When LaMgCu2Ge2 (space group P-3m1, #164) is calculated with DFT (r2SCAN), the Fermi-level density of states is 0.37 per eV per atom. When CaFe2Sb2(PO4)6 (space group R-3) is calculated with r2SCAN+U, the convex hull distance ΔE_hull is 0.0 meV per atom, the mass per unit volume is 3.61 g/cm^3 and the formation energy E_f calculated with spin–orbit coupling (SOC) is -2.320 eV per atom. We ran r2SCAN, without spin-orbit coupling, over all directions on InAlO3 (space group P63/mmc, #194) and found that its electron effective mass m* is 0.30 m_e. When W3Co20B6 (space group Fm-3m, #225) is calculated with DFT (r2SCAN), the local magnetic moment on B is -0.07 μ_B. When F on N's site in Ta3N5 (space group Cmcm) (site 8f at 0 0.05 0.12, in equilibrium with the phases into which the crystal would decompose) is calculated with r2SCAN with HSE06 band edges (remark: further charges may be stable), the formation energy (E_F = E_g/2) is -1.18 eV. When Na4PbF6 (space group Cmcm, #63) is calculated with hybrid DFT (HSE06), the calculated minimum direct band gap is 6.43 eV, the calculated band gap with SOC is 5.64 eV and the calculated smallest same-k valence-to-conduction gap with SOC is 5.86 eV. When I-42d MgGeP2(001) on P63/mmc WSe2(0001) is calculated with r2SCAN+rVV10, the W_sep is 0.306 J m⁻², the d_min (film–substrate) is 3.09 Å and the interface dipole barrier is 0.0992 eV. We ran rVV10 on Pt3Se4Te2 (space group C2/m, #12) and found that its B_0 is 54 GPa. We ran DFT (r2SCAN) on Ba3Sr (space group P4/mmm) and found that its bare Drude plasma energy is 1.94 eV, its minimum unscreened plasma energy over polarizations is 1.80 eV, its lowest-energy plasmon is 7.05 eV, its localised surface plasmon Q factor (−ε_1/ε_2) for 633 nm light is 0.62, its solar-weighted absorptance of an optically thick sample is 46 % and its visible light transmittance of a 10 nm film is 55 %. We ran hybrid DFT (HSE06) on BaPd4O8 (space group R-3m, #166) (remark: doubtful: a missing or small moment may come from starting with too little spin, or none) and found that its electronic density of states near the Fermi level (within about 0.4 eV) is 0.665 states/eV per atom. We ran r2SCAN+rVV10 with HSE06 band edges on P-3m1 Ag2F(10-10) on I-42d CuInS2(101) (remark: this method failed a lab check: a barrier's change between two metals on one substrate) and found that its n-type barrier height is 0.564 eV and its p-type barrier height is 0.624 eV. When Lu3LiAl2 (space group P4/mmm, #123) is calculated with hybrid DFT (HSE06) (remark: without LO-TO splitting), the highest-frequency Γ mode without LO–TO splitting is 314 1/cm. When Y3BSe6 (space group Cmc21) is calculated with r2SCAN+rVV10, the volume is 24.4 Å³/atom. We ran DFT (r2SCAN) on Pd5Al (space group P-62m) and found that its resistivity–mean free path product along the worst axis is 15.2 ×10⁻¹⁶ Ω m². We ran hybrid DFT (HSE06) on AgHg2GaF8 (space group C2/m, #12) and found that its calculated VBM–CBM gap is 1.74 eV. We ran DFT (r2SCAN) on Bi2Ga4O9 (space group P21212, #18) and found that its volume is 13.0 Å³/atom. As measured, Bi2Ga4O9 (Pbam) has a volume of 12.96 Å³/atom (diffraction). When A15 Mo3Ge is calculated with r2SCAN+SOC, the electronic density of states near the Fermi level (within about 0.4 eV) is 0.473 states/eV per atom. We ran r2SCAN+rVV10 on La4Sb2AsP (space group P2/m, #10) and found that its plasma frequency ω_p is 0.94 eV, its root-mean-square Fermi velocity is 3.87 ×10⁵ m/s, its λ × ρ_0 is 226 ×10⁻¹⁶ Ω m², its minimum unscreened plasma frequency is 0.88 eV, its plasma frequency along the direction where it is highest is 1.01 eV and its resistivity scaling figure of merit ρλ for the best axis is 205 ×10⁻¹⁶ Ω m². We ran DFT (PBEsol) on NbAs2 (space group C2/m, #12) (started as C2) and found that its B_0 is 139 GPa. We ran r2SCAN+rVV10 on elpasolite Cs2NaYBr6 (space group Fm-3m, #225) and found that its electron effective mass m* is 1.70 m_e. We ran DFT (r2SCAN) on EuSn3 (space group Pm-3m, #221) and found that its B_0 is 51 GPa. We ran MS1 on CeCu2Sn2 (space group I4/mmm) (remark: doubtful: the cells may be in different spin or electronic states, so their differences needn't come from the stated change) and found that its electronic density of states near the Fermi level (within about 0.2 eV) is 0.365 states/eV per atom. We ran DFT (r2SCAN) on Hf6NiSn2 (space group P-62m, #189) and found that its EFG V_zz (Ni) is 7.29 ×10²¹ V/m², its EFG asymmetry (Ni) is 0.00, its unsigned quadrupole coupling constant (QCC) of Ni is 28.6 MHz, its highest Ni NQR frequency is 14.3 MHz, its EFG V_zz (Sn) is 13.4 ×10²¹ V/m² and its EFG asymmetry (Sn) is 0.00. When BaYCuTe3 (space group Cmcm, #63) is calculated with hybrid DFT (HSE06), the calculated E_g (direct) is 1.547 eV and the median optical transition energy is 4.895 eV.